Ir₆CrW in P6̄m2 by r²SCAN => magnetic moment at the Cr site 2.29 μB
AlGa₂CuLa in I4̄m2 by r²SCAN => electric field gradient (EFG) Vzz at lanthanum nuclei 4.75 ×10²¹ V/m², lanthanum electric field gradient (EFG) asymmetry parameter 0.00, magnitude of the La quadrupole coupling constant 23.7 MHz, highest ν_NQR(La) 5.07 MHz, electric field gradient (EFG) Vzz at copper nuclei -2.26 ×10²¹ V/m², copper electric field gradient (EFG) asymmetry parameter 0.00
Cu₃NiY₂Ge₄ in P4̄m2 by r²SCAN => electric field gradient (EFG) Vzz at yttrium nuclei 2.34 ×10²¹ V/m², yttrium electric field gradient (EFG) asymmetry parameter 0.22, electric field gradient (EFG) Vzz at nickel nuclei -0.19 ×10²¹ V/m², nickel electric field gradient (EFG) asymmetry parameter 0.00, magnitude of the Ni quadrupole coupling constant 0.757 MHz, highest ν_NQR(Ni) 0.378 MHz
V3Cr3C in Fd-3m by r²SCAN => stiffness coefficient c11 450 GPa, stiffness coefficient c12 162 GPa, stiffness coefficient c44 133 GPa
monolayer SnO on Sb(0001) by r2SCAN+rVV10 => ideal work of separation (unrelaxed) 0.299 J/m2, monolayer–substrate separation 2.994 Å, contact work function 4.213 eV, VL shift on addition of the two-dimensional layer -0.251 eV
Ni₂Sc₄C in Fd3̄m by GGA-PBEsol => bulk modulus B 115 GPa
PtIrCrV in Pmmm by r²SCAN => average partial charge on vanadium by Bader partitioning 1.22 e, average partial charge on chromium by Bader partitioning 0.91 e, average partial charge on iridium by Bader partitioning -1.00 e, average partial charge on platinum by Bader partitioning -1.13 e
CuPd₂Ni₂ in Cmmm by r²SCAN => average volume per atom 12.7 A^3/atom
C14H9LaN2O10 in P-1 by r2SCAN+rVV10 => stiffness coefficient c44 33.4 GPa, stiffness coefficient c55 21.6 GPa, stiffness coefficient c66 12.6 GPa, stiffness coefficient c14 -5.5 GPa, stiffness coefficient c15 -9.1 GPa, stiffness coefficient c16 5.9 GPa
Cd₂SiS₄ in I4̄ by HSE => average volume per atom 23.6 A^3/atom
FeSr₃N₃ in P6₃/m by r²SCAN => square root of the c-axis mean-square displacement (MSD) of Sr at 298 K 0.085 Å, root-mean-square displacement of strontium perpendicular to the c axis at 298 K 0.092 Å, square root of the c-axis mean-square displacement (MSD) of Fe at 298 K 0.079 Å, root-mean-square displacement of iron perpendicular to the c axis at 298 K 0.076 Å, square root of the c-axis mean-square displacement (MSD) of N at 298 K 0.097 Å, root-mean-square displacement of nitrogen perpendicular to the c axis at 298 K 0.093 Å
Tl2ICl in Amm2, -1% biaxial strain in the (001) plane by rVV10 (remark: without LO-TO splitting) => highest optical phonon frequency at Γ 103 cm-1
CrW₂HfN₂ in P4mm by OFR2 => enthalpy of formation -0.74 eV/atom
Nb₂BaCs₂O₇ in C2/m by r²SCAN => me* 0.79 mₑ
CuSrP₂O₇ in P2₁/c, at T = 600 K by r²SCAN => phonon frequency below which 50% of the heat is carried for a grain size of 100 nm 59 cm-1, phonon frequency below which 90% of the heat is carried for a grain size of 100 nm 219 cm-1
CuAu-ordered CuInS2 in P-4m2, +0.5% biaxial strain in the (001) plane by r²SCAN => average volume per atom 21.3 A^3/atom [experimental value: unstrained CuInS2 (I-42d): volume = 21.04 Å³/atom (diffraction)]